Calculated properties

Formula; Space group; System; Functional; Remark; Result; measured
orthorhombic Ba2MgS3; No. 62; temperature: 300 K; r²SCAN+rVV10; -; "κ_L 2.4 W/(m K); lattice contribution to thermal conductivity in the isotopically pure limit 2.4 W/(m K); phonon thermal conductivity κ_ph in grains of size 100 nm 1.7 W/(m K); thermal diffusivity due to phonons 1.7 mm²/s; isochoric heat capacity per unit volume 1.41 MJ/(m³ K); heat-capacity-weighted anharmonic linewidth-to-frequency ratio in percent 1.8"; -
C40 TaSi2; -; temperature: 600 K; r²SCAN; "metallic, and in good metals electrons carry most of the heat; by r2SCAN, their part is 25 W/(m K) at 300 K; the lattice part leaves out scattering by electrons, so may be too high"; "κ_L along a 7.9 W/(m K); κ_ph ∥ b 7.9 W/(m K); lattice thermal conductivity along [001] 11 W/(m K)"; -
orthorhombic RhSbS3; No. 62; temperature: 600 K; r²SCAN; -; "κ_L 2.5 W/(m K); lattice contribution to thermal conductivity in the isotopically pure limit 2.5 W/(m K); phonon thermal conductivity κ_ph in grains of size 100 nm 2.0 W/(m K); thermal diffusivity due to phonons 1.2 mm²/s; isochoric heat capacity per unit volume 2.01 MJ/(m³ K); heat-capacity-weighted anharmonic linewidth-to-frequency ratio in percent 2.7"; -
tetragonal CuInSiS4; No. 82; temperature: 600 K; r²SCAN; -; "κ_L 3.3 W/(m K); lattice contribution to thermal conductivity in the isotopically pure limit 3.4 W/(m K); phonon thermal conductivity κ_ph in grains of size 100 nm 1.9 W/(m K); thermal diffusivity due to phonons 1.8 mm²/s; isochoric heat capacity per unit volume 1.83 MJ/(m³ K); heat-capacity-weighted anharmonic linewidth-to-frequency ratio in percent 6.4"; -
orthorhombic CuInTe2; No. 31; temperature: 300 K; r²SCAN+rVV10; -; "κ_L 5.3 W/(m K); lattice contribution to thermal conductivity in the isotopically pure limit 5.3 W/(m K); phonon thermal conductivity κ_ph in grains of size 100 nm 2.7 W/(m K); thermal diffusivity due to phonons 3.9 mm²/s; isochoric heat capacity per unit volume 1.34 MJ/(m³ K); heat-capacity-weighted anharmonic linewidth-to-frequency ratio in percent 2.0"; CuInTe2 (I-42d): thermal conductivity 5.5 W/(m K) (polycrystal, 300 K)
zincospiroffite (Zn2Te3O8); -; temperature: 300 K; r²SCAN; -; "κ_L along a 2.0 W/(m K); κ_ph ∥ b 1.7 W/(m K); lattice thermal conductivity along [001] 2.0 W/(m K)"; -
orthorhombic BaSnS3; No. 62; temperature: 300 K; r²SCAN+rVV10; -; "κ_L along a 2.1 W/(m K); κ_ph ∥ b 3.9 W/(m K); lattice thermal conductivity along [001] 2.3 W/(m K)"; -
orthorhombic KSrVO4; No. 19; temperature: 300 K; r²SCAN; -; "κ_L 1.5 W/(m K); lattice contribution to thermal conductivity in the isotopically pure limit 1.5 W/(m K); phonon thermal conductivity κ_ph in grains of size 100 nm 1.4 W/(m K); thermal diffusivity due to phonons 0.72 mm²/s; isochoric heat capacity per unit volume 2.12 MJ/(m³ K); heat-capacity-weighted anharmonic linewidth-to-frequency ratio in percent 3.1"; -
Ca2Hf3O8; C2/m; at 300 K; r²SCAN; -; "κ_L 7.1 W/(m K); lattice contribution to thermal conductivity in the isotopically pure limit 7.2 W/(m K); phonon thermal conductivity κ_ph in grains of size 100 nm 4.2 W/(m K); thermal diffusivity due to phonons 3.1 mm²/s; isochoric heat capacity per unit volume 2.30 MJ/(m³ K); heat-capacity-weighted anharmonic linewidth-to-frequency ratio in percent 1.8"; -
hexagonal Y3MnAlS7; No. 173; temperature: 600 K; r²SCAN; -; "κ_L along a 0.94 W/(m K); κ_ph ∥ b 0.94 W/(m K); lattice thermal conductivity along [001] 1.3 W/(m K)"; -
orthorhombic Ba6Mg7H26; No. 71; temperature: 300 K; r²SCAN; -; "κ_L along a 5.0 W/(m K); κ_ph ∥ b 3.0 W/(m K); lattice thermal conductivity along [001] 2.6 W/(m K)"; -
tetragonal Ba3Cu2O4F2; No. 139; temperature: 300 K; r²SCAN; -; "κ_L along a 4.5 W/(m K); κ_ph ∥ b 4.5 W/(m K); lattice thermal conductivity along [001] 1.8 W/(m K)"; -